crystal; space group; system; method; remark; result; lab value
MoP2; Cmc2_1; -; r²SCAN; -; "D_calc 5.92 g/cm^3; cohesive energy per atom 4.69 eV per atom; D(E_F) 0.17 per eV per atom"; -
Li3Fe(PO4)2; C2/m; -; r2SCAN+U+V (U and V by linear response); -; maximum atomic moment m_max within r²SCAN+U+V 4.09 μB; -
ZrSiBr; P4/nmm; -; optB86b-vdW; -; magnetic moment 0.00 μ_B/atom; -
zinc-blende AlAs; F-43m; -; PBEsol on HSE06 bands + spin-orbit coupling; -; "directionally averaged electron mobility at 300 K 461.8 cm²/Vs; electron mobility along the stress direction at 300 K 461.8 cm²/Vs; mean electron mobility transverse to the applied stress at 300 K 461.8 cm²/Vs; 300 K hole mobility μ_p, avg. over crystal directions 188.1 cm²/Vs; hole mobility along the stress direction at 300 K 188.1 cm²/Vs; μ_p (⊥ stress, avg., 300 K) 188.1 cm²/Vs"; electron mobility 180 cm²/(V s) (cubic, 300 K), hole mobility 105 cm²/(V s) (zincblende)
Si:B (N_B = 10^17.5 cm⁻³, T_growth = 720 °C); -; -; VASP (PBEsol with hybrid band edges); -; "log10 hole carrier concentration (cm-3) 17.47; log10 dopant solubility [cm^-3] 18.83; supersaturation expressed as a chemical potential difference -0.395 eV"; -
zinc blende ZnS; F-43m; -; HSE; -; volume per atom 20.0 Å3/atom; volume 19.09 Å³/atom (diffraction)
LuAgSe2; P-3m1; temperature: 300, carriers: holes, doping: 19; r²SCAN; -; "fraction of hole scattering due to polar phonons in the pure crystal at 300 K 95 %; intrinsic hole–polar-phonon scattering rate at 300 K 80.9 per ps; hole deformation potential 2.5 eV; ion-clamped dielectric constant passed to AMSET 8.6"; -
PdBi2; Pa-3; -; r²SCAN; -; volume per atom 25.9 Å3/atom; PdBi2 (I4/mmm): volume 24.46 Å³/atom (diffraction)
NaCaIn2Se4; I-4m2; -; r2SCAN+rVV10; -; "D_calc 5.22 g/cm^3; decomposition energy (negative if stable) 78 meV atom⁻¹; cohesive energy per atom 3.61 eV per atom; D(E_F) 0.20 per eV per atom"; -
4H-BaRhO3; P6_3/mmc; -; r²SCAN; -; "D_calc 6.94 g/cm^3; decomposition energy (negative if stable) 15 meV atom⁻¹; cohesive energy per atom 5.05 eV per atom; D(E_F) 0.49 per eV per atom"; -
RaSn2P2; P42mc; temperature: 300; r²SCAN; -; "κ_L along the highest-κ direction at 300 K (r2SCAN, BTE) 0.57 W/mK; r2SCAN BTE phonon thermal conductivity κ_ph in the direction of poorest heat conduction at 300 K 0.49 W/mK; κ_ph anisotropy ratio (max/min, 300 K, r2SCAN-BTE) 1.17; isotope-pure κ_ph at T = 300 K, averaged over directions (BTE, r2SCAN) 0.55 W/mK; mean relative phonon linewidth at 300 K (BTE, r2SCAN) 3.4 %; wave-like tunneling fraction of the lattice thermal conductivity at 300 K from the Boltzmann transport equation with r2SCAN 24 %"; -
CuNb2S4; R3m; -; r²SCAN; -; "D_calc 4.96 g/cm^3; decomposition energy (negative if stable) -5 meV atom⁻¹; cohesive energy per atom 5.18 eV per atom; D(E_F) 0.35 per eV per atom"; -
LuCuSe2; P2/m; -; r²SCAN; without LO-TO splitting; maximum zone-center phonon frequency (no LO-TO splitting) 213 1/cm; -
Ni2MnIn; I4/mmm; -; r²SCAN; -; calculated E_g 0.00 eV; -
α-MnAs; -; transition: Curie; PBE force theorem; -; "force-theorem Weiss temperature 675 K; spin-wave bandwidth (magnetic force theorem) 186 meV; spin-wave stiffness D from the magnetic force theorem 432 meV Å²"; Curie-Weiss temperature 293 K (NiAs type, magnetic susceptibility)
PtCu3; Pm-3m; -; GGA-PBE; -; volume per atom 12.9 Å3/atom; -